DFT results

tetragonal AgCuCdSiTe4 in I-4, No. 82, V_{Te} defect, in the growth environment that most promotes this defect
functional: r2SCAN+rVV10 with HSE06 band edges
formation energy for E_F in the middle of the band gap: 2.08 eV

Sc3VO7 in C2221, holes
functional: r2SCAN + spin-orbit coupling
Seebeck coefficient S at T = 900 K and doping concentration 1e+18 cm⁻³: 777 uV/K
Seebeck coefficient S at T = 900 K and doping concentration 1e+19 cm⁻³: 579 uV/K
Seebeck coefficient S at T = 900 K and doping concentration 1e+20 cm⁻³: 383 uV/K
Seebeck coefficient S at T = 900 K and doping concentration 1e+21 cm⁻³: 201 uV/K

orthorhombic RhBi3 in Pnma, No. 62
functional: r2SCAN+rVV10
bulk modulus B_0: 49 GPa

orthorhombic NbNiRuRh in Pmmm, No. 47
functional: r²SCAN
interband imaginary permittivity ε″ at 0.5 eV: 49
interband imaginary permittivity ε″ at 0.75 eV: 43
interband imaginary permittivity ε″ at 1 eV: 43
interband imaginary permittivity ε″ at 1.25 eV: 41
interband imaginary permittivity ε″ at 1.5 eV: 51
interband imaginary permittivity ε″ at 2 eV: 51

monoclinic Pd7Pt3 in C2/m, No. 12
functional: r²SCAN
shortest Pd–Pd distance: 2.76 Å
d_NN(Pd–Pt): 2.76 Å
shortest Pt–Pt distance: 2.76 Å

CuCrTeO6 in P42nm
functional: r2SCAN+U
volume per atom: 10.3 A^3/atom

tetragonal NiRuRhPt in I-4m2, No. 119
functional: r²SCAN
electric field gradient V_zz at Rh: 1.65 ×10²¹ V/m²
asymmetry parameter η of the Rh EFG tensor: 0.05

Li2Sr3Tl in P-3m1
functional: r²SCAN
wavelength of the reflectance dip: 620 nm
reflectance at the local minimum of the reflection spectrum: 50 %

Pd5Cu2Au5 in C2/m
functional: r²SCAN
worst-axis ρ_0λ: 13.8 ×10⁻¹⁶ Ω m²

monoclinic Rb2AgTlF6 in C2/m, No. 12, uniaxial strain ∥ [100]: +2%
functional: GLLB-SC
calculated bandgap energy: 3.15 eV

monoclinic Ti2Ni3Pt4 in C2/m, No. 12
functional: r²SCAN
elastic stiffness constant C44: 133 GPa
elastic stiffness constant C55: 86.1 GPa
elastic stiffness constant C66: 122 GPa
elastic stiffness constant C15: 24.6 GPa
elastic stiffness constant C25: 3.9 GPa
elastic stiffness constant C35: -38.2 GPa

monoclinic SO2 in C2/c, No. 15
functional: r2SCAN+D3(BJ)
lowest zone-center optical phonon frequency (negative if imaginary): -232.5 cm⁻¹

LaScO3(100)/tetragonal BaTiO3(110) interface
functional: r2SCAN+rVV10 with HSE06 band edges
valence band offset of LaScO3 with respect to BaTiO3: -0.199 eV
conduction band offset of LaScO3 with respect to BaTiO3: 2.36 eV

Li2O2 in Immm
functional: r²SCAN
E_form: -1.48 eV/atom
observed: Li2O2 (P63/mmc): formation enthalpy = -1.643 eV/atom (298 K, Kubaschewski thermochemical tables)

triclinic Ti2Ta4Nb in P-1, No. 2
functional: r²SCAN
electronic DOS at the Fermi energy: 1.29 per eV per atom

monoclinic ordered CdSnSb1.5As0.5 in C2, No. 5, electron transport
functional: r2SCAN + spin-orbit coupling
remark: The undoped crystal's own electrons and holes change the coefficient by 10 μV/K or more up to 10¹⁸ per cm³ at 300 K, up to 10¹⁸ at 600 K and up to 10¹⁹ at 900 K, and the second set's often at heavier doping and lower temperature too. Those values hang on the gap, and on giving electrons and holes the same relaxation time. r2SCAN usually makes a gap too narrow. HSE06 gives these bands a gap of 0.04 eV
Seebeck coefficient S at T = 600 K and doping concentration 1e+18 cm⁻³: -91 uV/K
Seebeck coefficient S at T = 600 K and doping concentration 1e+19 cm⁻³: -137 uV/K
Seebeck coefficient S at T = 600 K and doping concentration 1e+20 cm⁻³: -111 uV/K

B3 MgTe (331) surface
functional: r²SCAN
remark: may be polar
surface energy γ: 0.56 J/m²

Ba2MgH6 in P-3m1, electrons
functional: HSE06 + spin-orbit coupling
Seebeck coefficient S at T = 600 K and doping concentration 1e+18 cm⁻³: -616 uV/K
Seebeck coefficient S at T = 600 K and doping concentration 1e+19 cm⁻³: -420 uV/K
Seebeck coefficient S at T = 600 K and doping concentration 1e+20 cm⁻³: -238 uV/K
Seebeck coefficient S at T = 600 K and doping concentration 1e+21 cm⁻³: -99 uV/K

triclinic AgMgF6 in P-1, No. 2
functional: r²SCAN
hole effective mass along [01−1]: 12 mₑ

Hf3Ta2SbN6 in P3m1
functional: DFT-LDA
DOS near E_F (about ±0.4 eV): 0.198 states/eV per atom

orthorhombic Ba4AsOTe in Cmcm, No. 63
functional: r2SCAN+rVV10
partial DOS of Ba 5d states at E_F per eV and Ba atom: 0.88
partial DOS of As 4s states at E_F per eV and As atom: 0.011
partial DOS of As 4p states at E_F per eV and As atom: 0.11
partial DOS of O 2p states at E_F per eV and O atom: 0.062
partial DOS of Te 5s states at E_F per eV and Te atom: 0.012
partial DOS of Te 5p states at E_F per eV and Te atom: 0.052

triclinic CaCoP2O7 (001) surface in P-1, No. 2, terminated by O over O and CaP
functional: r2SCAN+U
magnetization integrated within the sphere around each topmost Co atom: 2.59 μ_B

trigonal Zn3SiS2F6 in P-3m1, No. 164
functional: HSE06+D3
volume per atom: 16.3 A^3/atom

amorphous Si85Ge15 oxide
functional: r2SCAN+rVV10
remark: a learned potential made the glass
material density: 2.479 g/cm^3
Young's modulus: 63.4 GPa
mean cationic coordination number ⟨CN⟩: 4.03
mean bond length ⟨d⟩: 1.640 Å
ΔE_form: -2.77 eV/atom